First-principles data

| Formula | Space group | Functional | r2SCAN band gap with spin-orbit coupling [eV] | measured |
|---|---|---|---|---|
| scheelite-type yttrium vanadate | - | r²SCAN+SOC | 3.17 | YVO4 (I41/amd): band gap 3.78 eV (optical absorption) |
| Li3CeCl7 | Cm | r²SCAN+SOC | 1.28 | - |
| Ba₃CeSe₇ | Imm2, no. 44 | r²SCAN+SOC | 0.89 | - |
| AsISrZn | R3̄m, no. 166 | r²SCAN+SOC | 0.68 | - |
| Bi2Ge2O7 | C2/m | r²SCAN+SOC | 2.06 | - |
| Br₇Ta₃ | Cmce, no. 64 | r²SCAN+SOC | 1.26 | - |
| Nb₂O₇Sn₂ pyrochlore | - | r²SCAN+SOC | 1.02 | band gap 2.4 eV (pyrochlore) |